Al2 O12 P3 Tl3 (Pnma)
functional: DFT (r2SCAN)
electron effective mass m_n* (density of states): 1.6 m_e
effective density of states in the conduction band at 300 K: 5.1e+19 cm⁻³
E_CB2 − E_CB1: 0.00 eV
m_h: 4.8 m_e
hole density-of-states effective mass: 9.0 m_e
effective valence band density of states (300 K): 6.8e+20 cm⁻³

Ga4 Ni1 Ru3 (Pmmm)
functional: DFT (r2SCAN)
elastic stiffness C44: 95.4 GPa
elastic stiffness C55: 99.7 GPa
elastic stiffness C66: 121 GPa

Ca1 H1 I1 O1 (C2/m)
functional: r2SCAN+rVV10
distance to the convex hull: 0.0 meV per atom
atomization energy per atom: 4.25 eV atom⁻¹
crystallographic density D_x: 3.71 g cm⁻³
ΔH_f (incl. SOC): -2.026 eV atom⁻¹

Cu1 Pd5 Y2 (Pbam)
functional: DFT (r2SCAN)
interband part of Im ε(ω) at a photon energy of 0.5 eV: 0.80
interband part of Im ε(ω) at a photon energy of 0.75 eV: 0.46
interband part of Im ε(ω) at a photon energy of 1 eV: 1.3
interband part of Im ε(ω) at a photon energy of 1.25 eV: 7.9
interband part of Im ε(ω) at a photon energy of 1.5 eV: 18
interband part of Im ε(ω) at a photon energy of 2 eV: 25

YCu2ScTe4 (P2/m), holes
functional: r2SCAN with spin–orbit coupling
remark: The undoped crystal's own electrons and holes change the coefficient by 10 μV/K or more up to 10¹⁸ per cm³ at 300 K, up to 10¹⁹ at 600 K and up to 10²⁰ at 900 K, and the second set's often at heavier doping and lower temperature too. Those values hang on the gap, and on giving electrons and holes the same relaxation time. r2SCAN usually makes a gap too narrow. HSE06 gives these bands a gap of 0.49 eV
S at carrier concentration 1e+18 cm⁻³ and T = 600 K: 67 μV/K
S at carrier concentration 1e+19 cm⁻³ and T = 600 K: 196 μV/K
S at carrier concentration 1e+20 cm⁻³ and T = 600 K: 136 μV/K

Ac3 Cu2 O9 Ru1 (C2/m)
functional: r2SCAN+U
net magnetization: 0.0 μB/atom

Hf1 Ni1 Ru1 Si2 (I-4m2)
functional: GAM
wavenumber of the lowest-lying optical phonon at the Brillouin zone centre (negative if imaginary): 161.9 cm-1

Ga1 Zr3 (Pm-3n)
functional: DFT (r2SCAN)
L* value: 82
CIELAB a*: 3
yellowness (b*): 0.00
C*_ab: 3

disilicon dinitride oxide (Si2ON2) (Cmc2_1)
functional: DFT (r2SCAN)
specific heat (300 K): 0.679 J/g·K

γ2-AuZn3
functional: DFT (r2SCAN)
elastic stiffness C11: 140 GPa
elastic stiffness C12: 105 GPa
elastic stiffness C44: 41.4 GPa

monoclinic zirconia, V_O–Sr_Zr complex
functional: hybrid DFT (HSE06)
net spin magnetic moment m_s at defect charge 0: 0 Bohr magnetons
net spin magnetic moment m_s at defect charge -1: 1 Bohr magnetons
net spin magnetic moment m_s at defect charge -2: 0 Bohr magnetons

Mg1 Mn2 Na2 O6 (R-3)
functional: r2SCAN+U
E_form: -2.2 eV atom⁻¹

Y2ScInS6 (R3), at 600 K
functional: DFT (r2SCAN)
phonon thermal conductivity (κ_ph): 1.3 W m⁻¹ K⁻¹
isotopically pure lattice thermal conductivity: 1.3 W m⁻¹ K⁻¹
lattice thermal conductivity of a polycrystal with 100 nm grains: 1.1 W m⁻¹ K⁻¹
lattice heat diffusivity: 0.77 mm²/s
volumetric heat capacity at constant volume: 1.73 MJ/(m³ K)
heat-capacity-weighted anharmonic phonon linewidth as a percentage of frequency: 5.9

brannerite-type MgV2O6 (C2/m)
functional: DFT (r2SCAN)
distance to the convex hull: 13 meV per atom
atomization energy per atom: 5.78 eV atom⁻¹
crystallographic density D_x: 3.65 g cm⁻³

Ag4 Cu1 Rh1 (Pmmm)
functional: N12
atomic volume: 16 Å³ per atom

Li2CuPdO4 (P2/m)
functional: DFT (r2SCAN)
shortest Cu–O bond length: 1.95 Å
shortest Pd–O bond length: 2.01 Å
shortest Li–O bond length: 2.06 Å

MgAl2TeO6 (C2/c), at 300 K
functional: DFT (r2SCAN)
median phonon mean free path for heat conduction: 61 nm
median v_g of heat-carrying phonons: 3.4 km/s
median heat-carrier lifetime: 15 ps

Ni4 Np1 Pt1 (F-43m)
functional: DFT (r2SCAN)
atomic volume: 14 Å³ per atom

Rb2PdF6 (Fm-3m), Ba on Rb's site
functional: r2SCAN with HSE06 band edges
remark: further charges may be stable; Its formation energy is below zero at every Fermi level, so either the crystal takes up this defect in bulk, or a competing phase that would limit it isn't listed
emission linewidth at 300 K for hole capture by the 0 charge state: 0.73 eV

Cs3Pm2SmTe6 (C2/m)
functional: r2SCAN+rVV10
electron band mass: 0.46 m_e

Ag2 Ba1 In2 La2 (R-3m)
functional: DFT (r2SCAN)
main component V_zz of the EFG tensor at Ba: 1.06 ×10²¹ V/m²
barium electric field gradient (EFG) asymmetry parameter: 0.00
absolute value of eQV_zz/h at the barium nucleus: 6.02 MHz
maximum barium nuclear quadrupole resonance (NQR) frequency: 3.01 MHz
main component V_zz of the EFG tensor at La: 6.48 ×10²¹ V/m²
lanthanum electric field gradient (EFG) asymmetry parameter: 0.00

molybdenum trioxide (MoO3) (Pbcn)
functional: hybrid DFT (HSE06)
computed band-gap energy: 2.7 eV
experiment: MoO3 (orthorhombic alpha-MoO3, Pnma): band gap = 3.2 eV

ZrTi (Amm2)
functional: r2SCAN, from the Fermi surface
mean plasma frequency: 2.31 eV

AlB2-type terbium diboride
functional: DFT (r2SCAN)
compression modulus: 168 GPa

Ba4 Fe1 O8 Ta1 (Cmmm)
functional: hybrid DFT (HSE06)
computed band-gap energy: 3.2 eV

Fr1 O2 Rb1 (C2/c)
functional: r2SCAN+rVV10
electron effective mass m_n* (density of states): 1.5 m_e
effective density of states in the conduction band at 300 K: 4.5e+19 cm⁻³
E_CB2 − E_CB1: 1.29 eV
m_h: 4.2 m_e
hole density-of-states effective mass: 3.9 m_e
effective valence band density of states (300 K): 1.9e+20 cm⁻³

Au1 Pd1 Ta3 (I4mm)
functional: DFT (r2SCAN)
Re ε_r at 633 nm wavelength: 5.8
imaginary part of the dielectric function at 633 nm: 21

Cd1 Pb3 Se4 (P4/mmm)
functional: WC
DOS near E_F (about ±0.2 eV): 0.025 states/eV per atom

(010)-oriented Cu1 Sb3 Sn2 surface (Cc), outermost layer Sb, subsurface CuSnSb
functional: r2SCAN+rVV10
tensile surface stress τ averaged over in-plane directions: 0.2 N/m

TiP2 (Pnma)
functional: DFT (r2SCAN)
compressive thermal stress along a per unit temperature rise in a fixed cell at 300 K: 4.0 MPa/K
thermal pressure coefficient along the b axis at 300 K: 3.8 MPa/K
temperature derivative of thermal pressure in the c direction at 300 K: 4.3 MPa/K

calcium nitride hydride (Ca2NH) (Fd-3m), T = 300 K
functional: DFT (r2SCAN)
median phonon mean free path for heat conduction: 69 nm
median v_g of heat-carrying phonons: 3.8 km/s
median heat-carrier lifetime: 13 ps

Cd1 Mg1 Pb2 Rb4 (C2/m), T = 300 K
functional: DFT (r2SCAN)
frequency below which phonons contribute 50% of κ_L in 100 nm grains: 23 cm-1
frequency below which phonons contribute 90% of κ_L in 100 nm grains: 54 cm-1